K2TcOF4 (space group P4/mmm) by DFT-r2SCAN => net moment 0.38 μB per atom
K2BeCl4 (space group I-42m) by r2SCAN+rVV10 => energy of formation -2.04 eV per atom [observed: K2BeCl4 (phase not stated): formation enthalpy -2.0828 eV/atom (298 K)]
Hf6Ni8Ir8Si7 (space group Fm-3m) by PET-OMAD, quasi-harmonic to first order (on a structure that the potential relaxed and DFT didn't) => mean linear thermal expansion at 300 K by a learned potential 9.1 10⁻⁶/K, mean linear thermal expansion from 300 to 1000 K by a learned potential 9.7 10⁻⁶/K, mean Grüneisen parameter at 300 K by a learned potential 2.10, thermal expansion along a at 300 K by a learned potential 9.1 10⁻⁶/K, thermal expansion along b at 300 K by a learned potential 9.1 10⁻⁶/K, thermal expansion along c at 300 K by a learned potential 9.1 10⁻⁶/K
LuUO4 (space group P4/mbm) by DFT-r2SCAN (remark: the magnetic order is undecided) => largest atomic moment 0.90 μB, magnetisation 0.16 T, lead of parallel spins over the best other order 0.0 meV per magnetic atom
B1 hafnium carbide, shear strain of +2.25% between the [001] and [110] directions by vdW-DF2 => lowest optical phonon at the zone centre (negative if imaginary) 373.9 cm⁻¹
MgZnSi2O6 (space group C2/c), shear strain of +0.75% between the [100] and [010] directions by DFT-PBE (remark: doubtful: the cell may not be fully relaxed) => calculated smallest direct gap 4.512 eV
K2NaInSb2 (space group Cmce) by r2SCAN+rVV10 => density 3.82 g/cm³, energy above competing phases -72 meV/atom, cohesive energy 2.49 eV/atom [observed: K2NaInSb2 (phase not stated): density 3.784 g/cm³ (calculated from X-ray cell)]
anatase titanium dioxide (space group I4_1/amd), +2% (001) biaxial strain by GW (G0W0 from PBE) => calculated band gap 3.35 eV [observed: unstrained TiO2 (anatase, I41/amd): band gap 3.2 eV (bulk value)]
B19 WIr (space group Pmma) by DFT-PBE => volume 15.2 Å³ per atom [observed: volume 14.78 Å³/atom (diffraction)]
ReOsB6 (space group Imm2) by DFT-PBE => density 10.86 g/cm³, energy above competing phases 82 meV/atom, cohesive energy 6.90 eV/atom, states at Fermi level 0.25 per eV per atom
ordered Cd0.25Zn0.75O (space group P-43m) by PBE+D3(BJ) => hole mass (harmonic mean over directions) 0.291 m_e, shear modulus (Hill average) 30.14 GPa, Young's modulus (Hill average) 84.89 GPa, elastic constant C11 173.7 GPa, elastic constant C12 145.2 GPa
Ca2Ir2AsP (space group P21) by DFT-r2SCAN => energy of formation -1.00 eV per atom